According to r²SCAN, AlO(OH) in Pmn21 (remark: without LO-TO splitting) has a top optical phonon of 2734 cm⁻¹. Measurements on AlO(OH) (boehmite, orthorhombic, Cmc21) find a highest zone-centre phonon of 3290 cm⁻¹ (powder, 300 K, FTIR).
According to r²SCAN+U, CCTO (CCTO) has a density of 5.04 g/cm³ and an energy above competing phases of 11 meV/atom.
At the r²SCAN level, Rb2KLuF6 in Fm-3m shows a centre of the filled Rb p states of -8.58 eV and a height of the F p band's lower edge above the Rb p band's upper edge of 5.88 eV.
At the r²SCAN level, trigonal NiPtAl3 in #164 shows a density of 7.51 g/cm³, an energy above competing phases of 20 meV/atom, a cohesive energy of 5.06 eV/atom and a states at Fermi level of 0.19 per eV per atom.
According to r²SCAN+rVV10, with faces that a learned potential relaxed and DFT didn't, EuAl2Ge2 in P-3m1 has a formation energy of a 5 nm particle, from slabs that a learned potential relaxed and DFT didn't of -0.376 eV per atom.
At the PBEsol+DMFT at 600 K with a fixed double counting level, trigonal FeBe3 in #156 (double counting: fixed, kelvin: 600) shows a magnetic ions' share of the states at the poorer edge of the gap by DMFT, taken as 0 if there is no gap or a wide band sets it of 0.0 %.
At the r²SCAN+rVV10 level, WO3 in Pnma shows a density of 7.86 g/cm³, an energy above competing phases of 72 meV/atom and a cohesive energy of 6.50 eV/atom. As measured, WO3 (P21/c) has a density of 7.16 g/cm³ (crystalline, approximate) and a cohesive energy of 2439.8 kJ/mol (enthalpy of atomisation at 298.15 K).
At the r²SCAN+rVV10 level, trigonal Zr3N2Se2I2 in #164 shows a net moment of 0.0 μB per atom.
According to r²SCAN, tetragonal LiCo2As2 in #139 has a density of 6.16 g/cm³, an energy above competing phases of 69 meV/atom, a cohesive energy of 3.64 eV/atom and a states at Fermi level of 0.44 per eV per atom.
According to PET-OMat-S (machine-learned potential), ScInN2 in I-42d has a shear modulus (Hill average) of 45.40 GPa, a Young's modulus (Hill average) of 121.5 GPa, an elastic constant C11 of 162.4 GPa, an elastic constant C12 of 103.8 GPa, an elastic constant C13 of 108.2 GPa and an elastic constant C33 of 164.6 GPa.
At the PBEsol level, trigonal In3N2As in #156 shows a density of states within about 0.2 eV of the Fermi level of 0.165 states/eV per atom.
At the r²SCAN level, trigonal Na2BaMgV2O8 in #147 shows a static permittivity of 11.
According to r²SCAN, orthorhombic CsUTaO6 in #74 has a density of 6.83 g/cm³, an energy above competing phases of -10 meV/atom and a cohesive energy of 6.55 eV/atom.
According to r²SCAN, from the optical spectrum, CaPd5 in P6/mmm has a plasma energy of the free electrons of 4.97 eV.
At the r²SCAN+rVV10 with independent particles and HSE06's gap, where absorption reaches 1 per μm level, LiInP2Se6 in P-31c (remark: by direct transitions alone, 0.66 eV above the indirect gap) shows a photon energy at which absorption reaches 1 per μm of 2.59 eV.
At the rigid-ion Morse (force field) level, 3R-cuprous aluminate shows a volume of 10 Å³ per atom. Measurements on CuAlO2 (R-3m) find a volume of 10.04 Å³/atom (diffraction).